Compound; Space group; System; experiment; Theory; Remark; Result
Fe₃GeRh₄; P4/mmm; -; -; r²SCAN; -; "imaginary part of the dielectric constant due to interband transitions at 0.5 eV 23; imaginary part of the dielectric constant due to interband transitions at 0.75 eV 34; imaginary part of the dielectric constant due to interband transitions at 1 eV 35; imaginary part of the dielectric constant due to interband transitions at 1.25 eV 46; imaginary part of the dielectric constant due to interband transitions at 1.5 eV 46; imaginary part of the dielectric constant due to interband transitions at 2 eV 35"
ScSbO3; C2/c; -; -; r²SCAN shifted to the HSE06 gap; -; "long-wavelength limit of the optical refractive index n∞ 2.16; ε∞ 4.65; 589 nm refractive index 2.23; birefringence in the long-wavelength limit 0.098; birefringence at a wavelength of 589 nm 0.111; constringence 23"
BaCuF₆Pd; C2; -; -; r²SCAN+U; -; "Ba-site Vzz -6.35 ×10²¹ V/m²; (Vxx − Vyy)/Vzz at the Ba site 0.30; Ba quadrupolar coupling magnitude 36.3 MHz; highest pure quadrupole resonance frequency of barium 18.4 MHz; Cu-site Vzz -25.9 ×10²¹ V/m²; (Vxx − Vyy)/Vzz at the Cu site 0.01"
CrF₂O₂; P2₁/c; -; -; r²SCAN+rVV10; -; "barrier height for layer gliding 7.12 meV Å⁻²; sliding energy barrier (higher value if there are two interlayer gaps) 7.12 meV Å⁻²"
As₂Ba₃Cd₃H₃Sb; R3; at the lattice parameters of Ba₃Mg₃SbAs₂H₃; -; r²SCAN; -; "nearest-neighbor distance averaged over all atoms 2.310 Å; mean radius of the first coordination shell around the cadmium site 1.928 Å"
O₃SiZn; R-3c; -; -; PBE0; -; calculated energy band gap 6.52 eV
Sr4PdCuZn2; P-6m2; on the lattice of Ba4PdCuZn2; -; r²SCAN+D3(BJ); -; calculated energy band gap 0.00 eV
CuSbSr; P6₃/mmc; native Sr interstitial (Srᵢ), at the chemical potential limit most favorable to the defect; -; r²SCAN+rVV10 with HSE06 band edges; further charges may be stable; "defect formation energy ΔHD,q (q = +2, EF = EV) 4.82 eV; defect formation energy ΔHD,q (q = +1, EF = EV) 4.86 eV; defect formation energy ΔHD,q (q = 0, EF = EV) 5.16 eV"
CaCoRhSi₂; I-4m2; -; -; r²SCAN; -; "wavelength of the reflectance dip 440 nm; dip reflectivity R_dip 41 %"
CrB-type BNb; -; +3% (010) biaxial strain; unstrained BNb (Cmcm): band gap = 0 eV (a metal, no gap); HSE06; -; calculated energy band gap 0.00 eV
Ba₃Gd₂MoO₉; C2/c; -; -; r²SCAN; -; V/N 15.8 Å³/atom
Co₂InY₂; Immm; -; -; PBEsol; -; "electronic DOS in a window of about ±0.4 eV centered on the Fermi energy 0.870 states/eV per atom; spin polarization around the Fermi energy -3.60 %; maximum zone-centre vibrational frequency of the computational cell 261.9 cm⁻¹; maximum site-projected spin moment 0.279 μB"